Simulation summary

When Bi2OTe2 in C2/m, #12 is calculated with rVV10, the formation energy from the elements is -0.5 eV/atom.

When CsCl-type CoSc is calculated with r2SCAN, the formation energy from the elements is -0.3 eV/atom.

We ran r2SCAN on O12Ti6V in R-3, #148 and found that its formation energy from the elements is -3.2 eV/atom.

We ran MS1 on MnNi6Zn in P4/mmm, #123 (remark: doubtful: it includes the strain energy of another functional's geometry) and found that its formation energy from the elements is -0.2 eV/atom.

When ScMg2Si2 in P21/m is calculated with r2SCAN, the formation energy from the elements is -0.4 eV/atom.

Measurements on NiSO4 (Cmcm) find a formation enthalpy of -873 kJ/mol (powder, 298.15 K, calorimetry). We ran HSE06 on NiSO4 in Cmcm and found that its formation energy from the elements is -1.5 eV/atom.

When AlNOZn in Pca21, #29 is calculated with r2SCAN+rVV10, the formation energy from the elements is -1.7 eV/atom.

We ran r2SCAN on B2Ca3Pd7 in R-3m, #166 and found that its formation energy from the elements is -0.7 eV/atom.